BiSrO2Br [Cmcm] / r²SCAN / vibrational entropy (50 K): 25.0 J/(mol K) / vibrational entropy (100 K): 63.0 J/(mol K) / vibrational entropy (200 K): 121.0 J/(mol K) / vibrational entropy (298 K): 162.5 J/(mol K) / vibrational entropy (600 K): 243.5 J/(mol K) / vibrational entropy (1000 K): 306.0 J/(mol K)
ZnPdSr [Pnma] / r²SCAN / vibrational entropy (50 K): 20.1 J/(mol K) / vibrational entropy (100 K): 55.2 J/(mol K) / vibrational entropy (200 K): 101.7 J/(mol K) / vibrational entropy (298 K): 130.5 J/(mol K) / vibrational entropy (600 K): 182.1 J/(mol K) / vibrational entropy (1000 K): 220.2 J/(mol K)
Rb2Cu(H2P2O7)2·2H2O [P-1] / r²SCAN / vibrational entropy (50 K): 68 J/(mol K) / vibrational entropy (100 K): 180 J/(mol K) / vibrational entropy (200 K): 369 J/(mol K) / vibrational entropy (298 K): 524 J/(mol K) / vibrational entropy (600 K): 884 J/(mol K) / vibrational entropy (1000 K): 1206 J/(mol K)
MgK6Br8 [Fm-3m] / r2SCAN+rVV10 / vibrational entropy (50 K): 122 J/(mol K) / vibrational entropy (100 K): 298 J/(mol K) / vibrational entropy (200 K): 530 J/(mol K) / vibrational entropy (298 K): 674 J/(mol K) / vibrational entropy (600 K): 932 J/(mol K) / vibrational entropy (1000 K): 1122 J/(mol K)
Bi4In2S9 [P-3c1] / r2SCAN+rVV10 / vibrational entropy (50 K): 93 J/(mol K) / vibrational entropy (100 K): 225 J/(mol K) / vibrational entropy (200 K): 429 J/(mol K) / vibrational entropy (298 K): 566 J/(mol K) / vibrational entropy (600 K): 819 J/(mol K) / vibrational entropy (1000 K): 1010 J/(mol K)
B2 cesium chloride (CsCl) / r2SCAN+rVV10 / vibrational entropy (50 K): 20.4 J/(mol K) / vibrational entropy (100 K): 46.2 J/(mol K) / vibrational entropy (200 K): 78.2 J/(mol K) / vibrational entropy (298 K): 97.6 J/(mol K) / vibrational entropy (600 K): 132.0 J/(mol K) / vibrational entropy (1000 K): 157.4 J/(mol K); vs lab value: standard entropy 101 J/(mol K) (298.15 K, evaluated compilation)
SnIn4MgSe8 [R3m] / r2SCAN+rVV10 / vibrational entropy (50 K): 98 J/(mol K) / vibrational entropy (100 K): 241 J/(mol K) / vibrational entropy (200 K): 447 J/(mol K) / vibrational entropy (298 K): 578 J/(mol K) / vibrational entropy (600 K): 818 J/(mol K) / vibrational entropy (1000 K): 994 J/(mol K)
NiC2O4 [P21/c] / r2SCAN+U / vibrational entropy (50 K): 4.2 J/(mol K) / vibrational entropy (100 K): 21.0 J/(mol K) / vibrational entropy (200 K): 61.6 J/(mol K) / vibrational entropy (298 K): 98.0 J/(mol K) / vibrational entropy (600 K): 182.7 J/(mol K) / vibrational entropy (1000 K): 259.0 J/(mol K)
Pb3Zn3WO14P2 [P321] / r²SCAN / vibrational entropy (50 K): 83 J/(mol K) / vibrational entropy (100 K): 205 J/(mol K) / vibrational entropy (200 K): 405 J/(mol K) / vibrational entropy (298 K): 561 J/(mol K) / vibrational entropy (600 K): 895 J/(mol K) / vibrational entropy (1000 K): 1171 J/(mol K)
Er2Si2O7 [P21/c] / r²SCAN / vibrational entropy (50 K): 14 J/(mol K) / vibrational entropy (100 K): 51 J/(mol K) / vibrational entropy (200 K): 126 J/(mol K) / vibrational entropy (298 K): 194 J/(mol K) / vibrational entropy (600 K): 345 J/(mol K) / vibrational entropy (1000 K): 475 J/(mol K)
MnSrSeO6 [P312] / r2SCAN+U / vibrational entropy (50 K): 9.0 J/(mol K) / vibrational entropy (100 K): 35.1 J/(mol K) / vibrational entropy (200 K): 94.5 J/(mol K) / vibrational entropy (298 K): 150.3 J/(mol K) / vibrational entropy (600 K): 279.0 J/(mol K) / vibrational entropy (1000 K): 387.0 J/(mol K)
WLiNa3O5 [P-1] / r²SCAN / vibrational entropy (50 K): 11 J/(mol K) / vibrational entropy (100 K): 44 J/(mol K) / vibrational entropy (200 K): 125 J/(mol K) / vibrational entropy (298 K): 196 J/(mol K) / vibrational entropy (600 K): 348 J/(mol K) / vibrational entropy (1000 K): 470 J/(mol K)
RuLa3 [Pnma] / r²SCAN / vibrational entropy (50 K): 49.2 J/(mol K) / vibrational entropy (100 K): 104.8 J/(mol K) / vibrational entropy (200 K): 169.6 J/(mol K) / vibrational entropy (298 K): 208.8 J/(mol K) / vibrational entropy (600 K): 278.0 J/(mol K) / vibrational entropy (1000 K): 328.8 J/(mol K)
GaPt2Zr2Sb [I-42d] / r²SCAN / vibrational entropy (50 K): 19.8 J/(mol K) / vibrational entropy (100 K): 70.2 J/(mol K) / vibrational entropy (200 K): 153.6 J/(mol K) / vibrational entropy (298 K): 208.8 J/(mol K) / vibrational entropy (600 K): 310.8 J/(mol K) / vibrational entropy (1000 K): 386.4 J/(mol K)
magnesium molybdate (MgMoO4) [Cmcm] / r²SCAN / vibrational entropy (50 K): 6.0 J/(mol K) / vibrational entropy (100 K): 25.2 J/(mol K) / vibrational entropy (200 K): 70.8 J/(mol K) / vibrational entropy (298 K): 109.8 J/(mol K) / vibrational entropy (600 K): 196.2 J/(mol K) / vibrational entropy (1000 K): 268.2 J/(mol K); vs lab value: MgMoO4 (C2/m): standard entropy 118.8 J/(mol K) (298 K)
CrAl2InS6 [C2/c] / r²SCAN / vibrational entropy (50 K): 20 J/(mol K) / vibrational entropy (100 K): 71 J/(mol K) / vibrational entropy (200 K): 175 J/(mol K) / vibrational entropy (298 K): 256 J/(mol K) / vibrational entropy (600 K): 417 J/(mol K) / vibrational entropy (1000 K): 542 J/(mol K)
FeBAs2O6 [C2/c] / r2SCAN+U+rVV10 / vibrational entropy (50 K): 18 J/(mol K) / vibrational entropy (100 K): 51 J/(mol K) / vibrational entropy (200 K): 120 J/(mol K) / vibrational entropy (298 K): 181 J/(mol K) / vibrational entropy (600 K): 320 J/(mol K) / vibrational entropy (1000 K): 439 J/(mol K)
Pt2YB [P6_222] / r²SCAN / vibrational entropy (50 K): 18.0 J/(mol K) / vibrational entropy (100 K): 51.2 J/(mol K) / vibrational entropy (200 K): 99.6 J/(mol K) / vibrational entropy (298 K): 132.4 J/(mol K) / vibrational entropy (600 K): 196.8 J/(mol K) / vibrational entropy (1000 K): 246.4 J/(mol K)
Co2BaGe2 [I4/mmm] / r²SCAN / vibrational entropy (50 K): 21.0 J/(mol K) / vibrational entropy (100 K): 63.0 J/(mol K) / vibrational entropy (200 K): 130.0 J/(mol K) / vibrational entropy (298 K): 175.5 J/(mol K) / vibrational entropy (600 K): 260.0 J/(mol K) / vibrational entropy (1000 K): 323.0 J/(mol K)
Al18V2Mg3 [Fd-3m] / r²SCAN / vibrational entropy (50 K): 21 J/(mol K) / vibrational entropy (100 K): 122 J/(mol K) / vibrational entropy (200 K): 366 J/(mol K) / vibrational entropy (298 K): 557 J/(mol K) / vibrational entropy (600 K): 934 J/(mol K) / vibrational entropy (1000 K): 1221 J/(mol K)
h-ScMnO3 / r2SCAN+U / vibrational entropy (50 K): 2.5 J/(mol K) / vibrational entropy (100 K): 14.0 J/(mol K) / vibrational entropy (200 K): 49.0 J/(mol K) / vibrational entropy (298 K): 82.0 J/(mol K) / vibrational entropy (600 K): 156.5 J/(mol K) / vibrational entropy (1000 K): 217.0 J/(mol K)
KPd2O3 [R-3m] / r²SCAN / vibrational entropy (50 K): 11.4 J/(mol K) / vibrational entropy (100 K): 37.2 J/(mol K) / vibrational entropy (200 K): 88.8 J/(mol K) / vibrational entropy (298 K): 131.4 J/(mol K) / vibrational entropy (600 K): 223.8 J/(mol K) / vibrational entropy (1000 K): 297.0 J/(mol K)
AlPO4·2H2O [P2_1/c] / r²SCAN / vibrational entropy (50 K): 6 J/(mol K) / vibrational entropy (100 K): 25 J/(mol K) / vibrational entropy (200 K): 78 J/(mol K) / vibrational entropy (298 K): 131 J/(mol K) / vibrational entropy (600 K): 264 J/(mol K) / vibrational entropy (1000 K): 384 J/(mol K); vs lab value: AlPO4(H2O)2 (variscite, Pbca): standard entropy 134.5 J/(mol K) (298 K)
Re3P4 [C2/m] / r²SCAN / vibrational entropy (50 K): 8.4 J/(mol K) / vibrational entropy (100 K): 39.2 J/(mol K) / vibrational entropy (200 K): 109.9 J/(mol K) / vibrational entropy (298 K): 165.9 J/(mol K) / vibrational entropy (600 K): 279.3 J/(mol K) / vibrational entropy (1000 K): 366.1 J/(mol K)